HSE06 run on CsEuPSe4 (#11) finished: calculated band gap = 1.48 eV
HSE06 run on Ca3Pa2PuP6 (#12) finished: calculated band gap = 0.00 eV
LDA run on HfPtMn (#107) finished: calculated band gap = 0.00 eV
DD-r²SCANH run on Cu2GaAlSe4 (#82), strained +5.4% in shear between [110] and [001] finished: calculated band gap = 1.73 eV; vs experimental value: unstrained CuAl0.5Ga0.5Se2 (alloy): band gap 2.21 eV (single crystal, 10 K, from A exciton series, wavelength-modulated reflectivity)
r2SCAN run on NaSrFeH6 (#216) finished: calculated band gap = 1.06 eV
BEEF-vdW run on Pb4Se3Te (#160) finished: calculated band gap = 0.89 eV
OFR2 run on Ti3Al5 (#42) finished: calculated band gap = 0.00 eV
HSE06 run on SrCaPb (#62) finished: calculated band gap = 0.64 eV
HSE06 run on SrNb2O6 (#60), cell parameters taken from CaNb2O6 finished: calculated band gap = 5.29 eV; vs experimental value: unstrained SrNb2O6 (P21/c): band gap 4.18 eV (powder, UV-vis diffuse reflectance absorption edge)
DD-r²SCANH with spin-orbit coupling run on wolframite InTaO4 (#13) finished: calculated band gap = 6.20 eV
DD-RSH-CAM with spin-orbit coupling run on BeGeN2 (Pna21) finished: calculated band gap = 5.64 eV; vs experimental value: BeGeN2 (Pmc21): band gap 4.9 eV (powder, diffuse reflectance)
LAK run on Ge6Si3C (R3m) finished: calculated band gap = 0.00 eV